With r2SCAN+rVV10 with HSE06 band edges, we obtain for Amm2 BaTiO3(100) on R-3m Sr3V2O8(0001) a barrier height for holes going from the film to the substrate of 0.483 eV and a barrier height for electrons going from the substrate to the film of -1.23 eV.

Calculations on monoclinic Rb3IrF7 (Cm, monoclinic) with r²SCAN yield a mean local plus induced spin moment per Ir atom of 1 μB.

Calculations on orthorhombic FeSn3 (Cmce, orthorhombic) with r²SCAN yield a Fe 3d PDOS at E_F (states/eV/Fe atom) of 0.71, a Sn 5s PDOS at E_F (states/eV/Sn atom) of 0.056 and a Sn 5p PDOS at E_F (states/eV/Sn atom) of 0.23.

Calculations on Sr2Cd4AlInSi2 (C2) (on the lattice of Sr2Zn4AlInSi2) with HSE yield a density of states N(E) averaged over approximately E_F ± 0.2 eV of 0.182 states/eV per atom.

With r²SCAN, we obtain for Zr2Ru5InSi2 (P4/mbm) (remark: metallic, and in good metals electrons carry most of the heat) a bulk-to-shear modulus ratio of 2.01, a speed of longitudinal sound waves of 6.18 km s⁻¹, a shear sound velocity of 3.38 km s⁻¹, a v_m of 3.77 km s⁻¹, a characteristic Debye temperature Θ of 449 K and a minimum lattice thermal conductivity of 1.2 W/mK.

Calculations on tetragonal B2AsP (P-4m2, tetragonal) with r²SCAN yield a largest component of the Pockels tensor of 0.33 pm/V, a maximum electro-optic figure of merit n³r of 9.05 pm/V and a highest n³r normalized by the relative permittivity in the field direction of 0.99 pm/V.

With r2SCAN+rVV10, we obtain for Cs6NiSi2S8 (P-1) an average volume per atom of 32.7 Å³ per atom.

Calculations on natalyite (NaVSi2O6) with r2SCAN+D4 yield a lattice constant a of 9.628 Å, a length of lattice vector b of 8.679 Å, a unit-cell parameter c of 5.280 Å and a unit cell parameter beta of 106.53 degrees. In the lab, NaVSi2O6 (C2/c) shows a = 9.634, b = 8.741, c = 5.296 Å (on the paper's own axes).

Calculations on CsCuRhF6 (Imma) with r²SCAN yield a net magnetization of 0.00 μB/atom.

With r2SCAN+U, we obtain for tetragonal Ca3Fe2Hf2SiO12 (I41/acd, tetragonal) a c-axis hole effective mass of 14 mₑ.

Calculations on bixbyite Lu2O3 (absolute temperature 300 K) with r²SCAN yield a median mean free path of heat carriers of 160 nm, a median v_g (heat carriers) of 2.5 km s⁻¹ and a τ_median of heat-conducting phonons of 56 ps.

Calculations on rhombohedral Tl2CeU3O12 (R-3m, rhombohedral) with r²SCAN yield a Tl 6s PDOS per atom integrated over occupied states of 1.9, a Tl 6s-band center vs. VBM (occupied states) of -2.89 eV, a Tl 6p PDOS per atom integrated over occupied states of 0.4, a Tl 6p-band center vs. VBM (occupied states) of -2.12 eV, a Ce 5d PDOS per atom integrated over occupied states of 1.3 and a Ce 5d-band center vs. VBM (occupied states) of -2.71 eV.

Calculations on monoclinic BeCdZn2TeSe3 (Pm, monoclinic) with r²SCAN yield an average volume per atom of 24.1 Å³ per atom.

With HSE, we obtain for orthorhombic K8P2S (Immm, orthorhombic) a calculated direct gap E_g^dir of 1.37 eV and a bandgap calculated with spin–orbit coupling (SOC) of 1.31 eV.

Calculations on tetragonal CoGaGe (P4/nmm, tetragonal) (-2.4% (001) biaxial strain) with rSCAN yield a density of states N(E) averaged over approximately E_F ± 0.2 eV of 0.326 states/eV per atom, a near-E_F spin polarization of 30.82 % and a max. atomic spin moment m_s of 0.599 μB.

With r²SCAN, we obtain for monoclinic ZnP4 (P21/c, monoclinic) an elastic modulus c11 of 116 GPa, an elastic modulus c12 of 45.6 GPa, an elastic modulus c13 of 36.0 GPa, an elastic modulus c22 of 123 GPa, an elastic modulus c23 of 33.4 GPa and an elastic modulus c33 of 137 GPa.

Calculations on electrons in Sr3Al3TaSi2O14 (P321) with r2SCAN+SOC (remark: The electrons are so heavy that they may hop rather than move in bands, which the calculation assumes) yield a thermopower at 900 K for a doping level of 1e+18 cm⁻³ of -795 μV K⁻¹, a thermopower at 900 K for a doping level of 1e+19 cm⁻³ of -597 μV K⁻¹, a thermopower at 900 K for a doping level of 1e+20 cm⁻³ of -398 μV K⁻¹ and a thermopower at 900 K for a doping level of 1e+21 cm⁻³ of -192 μV K⁻¹.

Calculations on a V_O center in α-Li2O with r2SCAN with HSE06 band edges (remark: further charges may be stable) yield a ZPL energy for hole capture by the 0 charge state of 3.79 eV, a Franck–Condon relaxation energy on hole trapping by the 0 charge state of 0.98 eV, an average vibrational quantum for hole capture by a center of charge 0 of 78 meV, a Huang–Rhys factor S (lower bound, hole capture, q = 0) of 12.6, a classical nonradiative hole-trapping barrier (defect charge 0 before capture) of 2.02 eV and an emission peak energy for radiative hole capture in charge state 0 of 2.81 eV.

Calculations on RbCa(CO3)2 (C2/c) with HSE yield a largest unsigned sphere-projected magnetic moment among oxygen sites of 0.14 μB.

Calculations on rhombohedral SrHf(BO3)2 (R-3, rhombohedral) with Boltzmann equation in the hybrid HSE06 yield a coherence fraction κ_C/κ_L at 300 K (HSE06, BTE) of 4.50 %, a HSE06 Boltzmann-transport lattice thermal conductivity anisotropy (highest/lowest direction) at 300 K of 1.57, a smallest eigenvalue of κ_lat (HSE06, phonon BTE, T = 300 K) of 3.60 W/mK, a mean fractional phonon linewidth ⟨Γ/ω⟩ at T = 300 K from HSE06 of 2.0 % and a HSE06 lattice thermal conductivity κ_lat at 300 K, averaged over x, y and z of 4.96 W/mK.

With r2SCAN+U, we obtain for orthorhombic FrNiAlF6 (Imma, orthorhombic) (absolute temperature 300 K) a median mean free path of heat carriers of 3.4 nm, a median v_g (heat carriers) of 1.9 km s⁻¹ and a τ_median of heat-conducting phonons of 1.8 ps.

Calculations on orthorhombic K2AgSb (Cmcm, orthorhombic) with HSE yield a calculated direct gap E_g^dir of 1.95 eV, a bandgap calculated with spin–orbit coupling (SOC) of 1.67 eV and a calculated minimum direct band gap with spin-orbit coupling of 1.91 eV.

With r²SCAN, we obtain for IrAuZn2 (Cmmm) a C_abs/V of a small sphere in water (400–700 nm) of 18 μm²/μm³ and a C_abs/V of a small sphere in water (700–1350 nm) of 4.8 μm²/μm³.

Calculations on HfCuGaGe (P4/nmm) with r²SCAN yield a density of states at the Fermi energy including spin-orbit interaction of 0.42 per eV per atom.

With GGA-PBEsol, we obtain for rhombohedral Fe6Co (R-3m, rhombohedral) an average current spin polarisation with electron–phonon scattering alone of 34 %, a maximum current spin polarization in any direction (electron–phonon scattering only) of 34 %, a magnitude of the average transport spin polarization (electron–phonon scattering only) of 34 % and an intrinsic (phonon-limited) resistivity along the easy transport direction at 300 K of 6.71 μΩ-cm.

With r²SCAN, we obtain for tetragonal SrPd2SbAs (P4/nmm, tetragonal) a worst-axis resistivity scaling figure of merit ρ_0 × λ of 53.6 ×10⁻¹⁶ Ω m².

Calculations on monoclinic Rb5SbO5 (C2, monoclinic) with r²SCAN yield a bulk-to-shear modulus ratio of 2.39, a speed of longitudinal sound waves of 3.20 km s⁻¹, a shear sound velocity of 1.66 km s⁻¹, a v_m of 1.86 km s⁻¹, a characteristic Debye temperature Θ of 199 K and a minimum lattice thermal conductivity of 0.47 W/mK.

With r²SCAN, we obtain for KAuCO3 (Ibca) a calculated bandgap energy of 2.25 eV.

Calculations on hexagonal YRh3Sn2 (P6/mmm, hexagonal) with r²SCAN yield an Y 4d PDOS per atom integrated over occupied states of 1.8, an occupied Y 4d band center relative to the Fermi level of -2.37 eV, a Rh 4d PDOS per atom integrated over occupied states of 8.5, an occupied Rh 4d band center relative to the Fermi level of -2.39 eV, a Sn 5s PDOS per atom integrated over occupied states of 1.3 and an occupied Sn 5s band center relative to the Fermi level of -8.34 eV.

With r²SCAN, we obtain for tetragonal V2In (I4/mmm, tetragonal) an ε_2^inter(0.5 eV) of 15, an ε_2^inter(0.75 eV) of 16, an ε_2^inter(1 eV) of 12, an ε_2^inter(1.25 eV) of 12, an ε_2^inter(1.5 eV) of 15 and an ε_2^inter(2 eV) of 27.

With r²SCAN, we obtain for orthorhombic Rb2Ta3S6 (Cmc21, orthorhombic) a Ta 5d PDOS at E_F (states/eV/Ta atom) of 0.82 and a S 3p PDOS at E_F (states/eV/S atom) of 0.078.

With HSE06+SOC, we obtain for n-type carriers in hexagonal Sr3GaN3 (P63/m, hexagonal) a largest ratio of power factor to scattering time at 300 K of 2.1 ×10¹⁰ W/(m K² s), a largest ratio of power factor to scattering time at 600 K of 5.8 ×10¹⁰ W/(m K² s) and a largest ratio of power factor to scattering time at 900 K of 10 ×10¹⁰ W/(m K² s).